Simulation summary

Calculations on MgPt₂Si₂ (#12) with r2SCAN+rVV10 yield a calculated bandgap energy of 0.0 eV. Calculations on Sr2B4SnPbS12 (P-1) with CAM-B3LYP yield a calculated bandgap energy of 3.9 eV. Calculations on Ag₂InBS₄ (#82) (under biaxial strain of +2% in the (001) plane) with GW (G0W0 from HSE06) yield a calculated bandgap energy of 2.5 eV. Calculations on ordered W₀.₇₅Mo₀.₂₅C (#35) with PBEsol+DMFT yield a calculated bandgap energy of 0.0 eV. Calculations on SrTaNO2 (Pmc21) (+2% uniaxial strain along [010], other dimensions held) with TASK yield a calculated bandgap energy of 2.2 eV. Experimentally, unstrained SrTaNO2 (alloy, I4/mcm) has a band gap of 2.16 eV (diffuse reflectance). Calculations on Cs₂CoP₄O₁₂ (#14) with HSE06 yield a calculated bandgap energy of 5.1 eV. Calculations on Cs₆Dy₂₁S₃₄Cl (#12) with HSE06 (remark: 4f levels left out) yield a calculated bandgap energy of 2.8 eV. Calculations on ThMg₃Rh₄ (#166) with r2SCAN yield a calculated bandgap energy of 0.0 eV. Calculations on CeNiSi₂ (#63) with r2SCAN yield a calculated bandgap energy of 0.0 eV. As measured, it has a band gap of 0 eV (a metal, no gap). With r2SCAN+U, we obtain for BaPr₃Ni₂O₈ (#38) (remark: 4f levels left out) a calculated bandgap energy of 0.6 eV. Calculations on VFeRuAl (#216) with HSE06 yield a calculated bandgap energy of 0.8 eV. Calculations on K₆CdPb₈ (#12) with HSE06 yield a calculated bandgap energy of 0.0 eV. With vdW-DF-cx, we obtain for IrInS₄ (#10) (fixed IrAuS₄ cell) (remark: doubtful: the gap is so narrow that the bands may be crossed or inverted) a calculated bandgap energy of 0.1 eV. With HSE06, we obtain for Li₂CdI₄ (#111) (under biaxial strain of +2.4% in the (001) plane) a calculated bandgap energy of 3.7 eV. With DD-RSH-CAM with spin-orbit coupling, we obtain for KY(TeO₃)₂ (#62) (r²SCAN-relaxed geometry) a calculated bandgap energy of 5.7 eV. With GAM, we obtain for TaAgAl (Imma) a calculated bandgap energy of 0.0 eV.